{"formula": "BaPbO3 (Imma, Z = 4, diffraction)", "source": "experimental", "volume of the unit cell [Å³]": 308.7}
{"formula": "C9H10 (P21/c, 76 atoms per cell, 298 K, diffraction)", "source": "experimental", "volume of the unit cell [Å³]": 680.5}
{"formula": "ZrAl2 (C14, P63/mmc, 12 atoms per cell)", "source": "experimental", "volume of the unit cell [Å³]": 210.5}
{"formula": "Mg2SiO4 (Pnma, Z = 4, diffraction)", "source": "experimental", "volume of the unit cell [Å³]": 289.6}
{"formula": "AlSb (cF8, F-43m, 8 atoms per cell)", "source": "experimental", "volume of the unit cell [Å³]": 225.9}
{"formula": "Ca(OH)2 (CdI2 type, P-3m1, Z = 1)", "source": "experimental", "volume of the unit cell [Å³]": 55}
{"formula": "Cu12As4S13 (tennantite, I-43m, Z = 2)", "source": "experimental", "volume of the unit cell [Å³]": 1064}
{"formula": "GaBPbO4 (Pnma, 28 atoms per cell, 299 K, diffraction)", "source": "experimental", "volume of the unit cell [Å³]": 340}
{"formula": "SbCl3F6 (Cmce, Z = 8, 130 K, diffraction)", "source": "experimental", "volume of the unit cell [Å³]": 1448}
{"formula": "Er2CoSi2 (C2/m, Z = 4, diffraction)", "source": "experimental", "volume of the unit cell [Å³]": 367}
{"formula": "Zr4Rh2O (Fd-3m, Z = 16, 295 K, powder XRD)", "source": "experimental", "volume of the unit cell [Å³]": 1898}
{"formula": "EuCl2 (cubic high-temperature, Fm-3m, Z = 4)", "source": "experimental", "volume of the unit cell [Å³]": 365.5}
{"formula": "TlNiF3 (cubic perovskite, Pm-3m, Z = 1, after heat treatment under high pressure)", "source": "experimental", "volume of the unit cell [Å³]": 68.92}
{"formula": "Ba2MgH6 (P-3m1, Z = 1, powder, diffraction)", "source": "experimental", "volume of the unit cell [Å³]": 128.2}
{"formula": "MgAl2O4 (spinel, Fd-3m, 56 atoms per cell)", "source": "experimental", "volume of the unit cell [Å³]": 528.7}
{"formula": "V3Ga (Pm-3n, 8 atoms per cell, powder)", "source": "experimental", "volume of the unit cell [Å³]": 112}